DFT results

MnPSe3 (space group C2/m, monoclinic), for T = 600 K
functional: r2SCAN+rVV10
lattice thermal conductivity along the a axis: 2.4 W m⁻¹ K⁻¹
lattice thermal conductivity along the b axis: 2.2 W m⁻¹ K⁻¹
κ_L,c: 0.82 W m⁻¹ K⁻¹

Ne (space group Im-3m, cubic), +2% biaxial strain parallel to (001)
functional: revPBE0
computed lowest direct bandgap: 15.78 eV
experiment: unstrained Ne (Fm-3m): optical gap = 17.36 eV (n=1 exciton in VUV absorption)

AlN4ScY2 (space group R3m, rhombohedral)
functional: PET-OMAD-S (machine-learned potential)
lowest optical-branch frequency at the BZ center (negative for an imaginary mode): 115.3 cm⁻¹

Ba6BiBr3Se2 (space group C2/m, monoclinic)
functional: r2SCAN+rVV10
barium 5p occupation number per atom: 5.9
occupied Ba 5p band centre relative to E_F: -14.94 eV
bismuth 6s occupation number per atom: 1.8
occupied Bi 6s band centre relative to E_F: -10.55 eV
bismuth 6p occupation number per atom: 5.0
occupied Bi 6p band centre relative to E_F: -2.05 eV